First-principles data

[PBE+D3] CdAs(010) slab (Pbca), t_film = 11.7 Å (remark: doubtful: it includes the strain energy of another functional's geometry): surface energy γ = 0.74 J m-2
[DFT-r2SCAN] rutile TiO2, neutral O vacancy (VO), biaxial ε∥ = -1% on (001), 48 atoms/cell (remark: doubtful: the moment doesn't fit the electron count, so bands are partly filled on this k-mesh): computed width of the largest electronic gap close to EF = 2.281 eV, computed HOMO-LUMO energy gap ΔEHL = 0.000 eV [experiment: undoped TiO2 (rutile, P42/mnm): band gap 3.1 eV (bulk)]
[DFT-r2SCAN] BaScPd2(001) slab (P4/nmm): surface energy γ = 0.24 J m-2
[r²SCANh] monoclinic Li2ZrO3 (C2/c): computed E_gap = 5.37 eV [experiment: smallest direct gap 5.5 eV (powder, UV-vis diffuse reflectance)]
[DFT-r2SCAN] LaYb (Pm-3m): density = 7.09 g cm⁻³, E_coh = 2.99 eV atom⁻¹, DOS at the Fermi level = 1.403 per eV per atom
[DFT-PBEsol] Li (Fm-3m): near-Fermi-level density of states (DOS, window half-width ≈ 0.2 eV) = 0.497 states/eV per atom, average vF = 7.949 10⁵ m/s, unscreened plasma energy averaged over polarisation directions = 6.649 eV, orientationally averaged ρλ figure of merit = 9.364 10⁻¹⁶ Ω m² [experiment: Li (Im-3m): plasma energy 6.4 eV (Drude fit to optical data)]
[DFT-PBEsol] Al2GaP2As(11-20) slab (P3m1), t_film = 3.9 Å: surface EA = 3.82 eV
[HSE06@PBE] B1 KF: computed Eg (direct) = 8.412 eV [experiment: band gap 10.8 eV]
[DFT-r2SCAN] Na4CO4 (P-1): density = 2.76 g cm⁻³, energy above the convex hull of competing phases = 88 meV/atom, E_coh = 4.20 eV atom⁻¹
[DFT-PBEsol] ordered AlAs0.5Sb0.5 (P-4m2), (001) biaxial strain, ε = -0.75%: V/N = 25.7 Å3/atom
[DFT-PBEsol] spinel ZnGa2O4 (Fd-3m) (remark: without LO-TO splitting): maximum zone-center phonon frequency (no LO-TO splitting) = 682 cm^-1 [experiment: highest zone-centre phonon 706 cm⁻¹ (powder, Raman)]
[DFT-r2SCAN] CuPt-ordered Ga0.5Al0.5As, neutral As vacancy (VAs) (next to 3 Al and 1 Ga), calculated in a cell of 64 atoms (remark: doubtful): net μ_spin per cell = 0.500 Bohr magnetons, largest on-site spin moment = 0.077 Bohr magnetons
[DFT-r2SCAN] CsSnI3 (Pmmm): magnetization M = 0.00 μ_B/atom
[DFT-HSE06] Cs2S (P-3m1): computed E_gap = 2.75 eV
[r²SCAN+U] SrLaVTcO6 (Pc): density = 6.39 g cm⁻³, energy above the convex hull of competing phases = 4 meV/atom
[DFT-r2SCAN] K2SnO3 (Pnma): ε(0) = 7.9